DFT results

Sr2Au4Zn3Bi intermetallic in P-4m2
functional: r²SCAN
main component V_zz of the EFG tensor at Sr: -1.94 ×10²¹ V/m²
(V_xx − V_yy)/V_zz at the Sr site: 0.55
abs(C_Q) for Sr: 14.3 MHz
position of the highest-frequency peak in the strontium NQR spectrum: 2.33 MHz
main component V_zz of the EFG tensor at Bi: -24.3 ×10²¹ V/m²
(V_xx − V_yy)/V_zz at the Bi site: 0.00

CuGaSnS4 (copper gallium tin sulfide) in I-4
functional: r²SCAN
maximum thickness-shear electromechanical coupling coefficient k²: 1.7 %
highest transverse thin-film piezoelectric coefficient e_31,f: 0.29 C/m2
maximum harvesting FOM (e_31,f)²/(ε_0ε_r): 0.86 GPa

Ba2Fe2Ti4O13 (barium iron titanium oxide) in C2/m
functional: r2SCAN+U
C46: 9.9 GPa

Pd2Au intermetallic in Immm
functional: r²SCAN
Pd 4d PDOS per atom integrated over occupied states: 9.3
barycentre of the filled part of the Pd 4d band referenced to the Fermi energy: -2.13 eV
Au 5d PDOS per atom integrated over occupied states: 9.7
barycentre of the filled part of the Au 5d band referenced to the Fermi energy: -3.94 eV

ScZrMnNi3 in R3m
functional: r²SCAN
shear modulus μ: 76.9 GPa
Young's modulus: 195 GPa
Poisson ratio (ν): 0.27
ρ: 7.13 g/cc
bulk modulus under hydrostatic loading: 142 GPa
elastic anisotropy (universal index): 0.30

Y2PdTe (yttrium palladium telluride) in Cmcm
functional: r2SCAN+rVV10
C11: 104 GPa
C12: 45.2 GPa
C13: 62.2 GPa
C22: 121 GPa
C23: 61.0 GPa
C33: 97.6 GPa

Fe(110)/Pd2Si(10−11)
functional: r2SCAN+rVV10
work of separation (WoS): 3.49 J m⁻²
work of adhesion W_ad (at most 2γ_metal): 3.49 J m⁻²
θ_c: 77 °
interfacial spacing d: 1.87 angstrom

Sc4Pd2AuZn intermetallic in R-3m, (01-18) facet, Pd termination above Sc4AuZn
functional: r²SCAN
work function φ: 3.65 eV

ScWB3 in Cmcm
functional: r²SCAN
imaginary part of the interband dielectric function at 3 eV: 13
imaginary part of the interband dielectric function at 5 eV: 11

BiSbSTe2 in Cm, +1% uniaxial strain along [010]
functional: PET-OMAD-S+D3(BJ) (machine-learned potential)
lowest ω_opt(Γ) (< 0 if imaginary): 32.66 1/cm

Sc2Rh2Ga intermetallic in Immm
functional: r²SCAN
reflectance at 450 nm: 47 %
reflectance at 550 nm: 44 %
reflectance at 633 nm: 48 %
reflectance at 650 nm: 48 %

Li2PdF4 (lithium palladium fluoride) in P2_1/c
functional: r²SCAN
energy above the convex hull: 28 meV atom⁻¹
atomisation energy per atom: 3.93 eV/atom
ρ: 4.36 g/cc

calcium titanium oxide in P2_1/c, at 300 K
functional: r²SCAN
size of cubic forces relative to harmonic forces in per cent for classical thermal motion: 14
four-phonon percentage of the total scattering rate of heat-carrying phonons: 7
off-diagonal contribution to lattice thermal conductivity in percent: 15

orthorhombic dicobalt silicide
functional: r²SCAN
lattice parameter along the a axis: 4.859 angstrom
lattice constant b: 3.707 angstrom
unit-cell parameter c: 6.968 angstrom
experimental value: a = 4.906, b = 3.729, c = 7.09 Å (powder, Guinier X-ray diffraction, on the paper's own axes)

BaAl4O7 in Pmn21, (010) surface, ending in 2 O over BaAl2, from the bulk band edges
functional: r²SCAN
E_vac − E_CBM: 2.24 eV

TiTa2Si2C5 in P3m1
functional: GGA-PBEsol
compression modulus: 206 GPa

NiTiF6 in R-3
functional: r2SCAN+U
fraction of the positive contribution to thermal expansion canceled by modes with negative Grüneisen parameters at 300 K (r2SCAN+U): 0.00 %
r2SCAN+U linear expansion coefficient α_L along the direction of greatest thermal expansion at 300 K: 46.7 ppm/K
lowest linear thermal expansivity α_L in any direction at 300 K computed with r2SCAN+U: -4.2 ppm/K
minimum axial CTE at 300 K from r2SCAN+U: -4.2 ppm/K

ScNi6Sn6 intermetallic in P6/mmm
functional: r²SCAN
average partial charge on scandium by Bader partitioning: 1.46 e
average partial charge on nickel by Bader partitioning: -0.32 e
average partial charge on tin by Bader partitioning: 0.07 e

C8H16Cl2N2OPtS in P-1
functional: r2SCAN+rVV10
enthalpy of formation: -0.23 eV/atom

Mg3IrH5 (magnesium iridium hydride) in C2
functional: HSE
calculated bandgap energy: 0.40 eV

HfSeS on Mo0.25W0.75Te2
functional: r2SCAN+rVV10 with HSE06 band edges
remark: unreliable, as it has next to no gap; this method failed a lab check: barrier for holes
valence band step from HfSeS to Mo0.25W0.75Te2: 1.23 eV

SbP3O9 in Cc
functional: r²SCAN
Sb 5s PDOS per atom integrated over occupied states: 1.7
occupied Sb 5s band center relative to the valence band maximum: -5.16 eV
Sb 5p PDOS per atom integrated over occupied states: 1.3
occupied Sb 5p band center relative to the valence band maximum: -4.99 eV
P 3p PDOS per atom integrated over occupied states: 1.1
occupied P 3p band center relative to the valence band maximum: -6.21 eV

Zr3In intermetallic in I4/mmm
functional: r²SCAN
Zr 4d partial density of states at the Fermi level per eV per Zr atom: 0.86
In 5s partial density of states at the Fermi level per eV per In atom: 0.049
In 5p partial density of states at the Fermi level per eV per In atom: 0.42

PdAuIn2 intermetallic in P-3m1, (10-11) facet, half a layer of Pd termination above In
functional: r²SCAN
average surface stress (f_xx + f_yy)/2 (positive in tension): 0.4 N/m

LiLaSe2 (lithium lanthanum selenide) in R-3m
functional: r2SCAN+rVV10
average Bader volume of Li: 4.3 Å^3
average Bader volume of La: 21.7 Å^3
average Bader volume of Se: 38.4 Å^3

MgZnMo2N4 (magnesium zinc molybdenum nitride) in P-3m1, P_N center (next to 3 Mg and 3 Mo), 1 in 16
functional: r²SCAN
substitution energy: 3.37 eV

TiMnIrGe (titanium manganese iridium germanide) in F-43m
functional: HISS
calculated bandgap energy: 1.65 eV

C7H11CuI2N2 in C2/m
functional: r2SCAN+rVV10 shifted to the HSE06 gap
calculated onset–gap separation (E_onset − E_gap): 0.59 eV
absorption threshold for vertical transitions at α = 10 μm⁻¹: 4.26 eV
589 nm absorption coefficient due to k-conserving transitions: 0.00 per μm
theoretical maximum power conversion efficiency of a 0.5 μm thick solar cell from direct absorption: 3.6 %

Y2MgPd4Ge3 (yttrium magnesium palladium germanide) in P-4m2
functional: r²SCAN
real part of the dielectric function at 633 nm: -4.3
absorptive part ε_2 of the complex permittivity for 633 nm light: 9.9

GdThTe4 (gadolinium thorium telluride) in Imm2
functional: r2SCAN+rVV10
net spin moment: 0.00 μB per atom

Y2Ni4ZnAs3 (yttrium nickel zinc arsenide) in P-4m2
functional: r²SCAN
CIELAB lightness L*: 72
redness (a*): -1
CIELAB b*: 2
CIELAB chroma C*: 2

LiSrNiF6 (lithium strontium nickel fluoride) in P-31c
functional: r2SCAN+U
energy above the convex hull: 27 meV atom⁻¹
ρ: 3.72 g/cc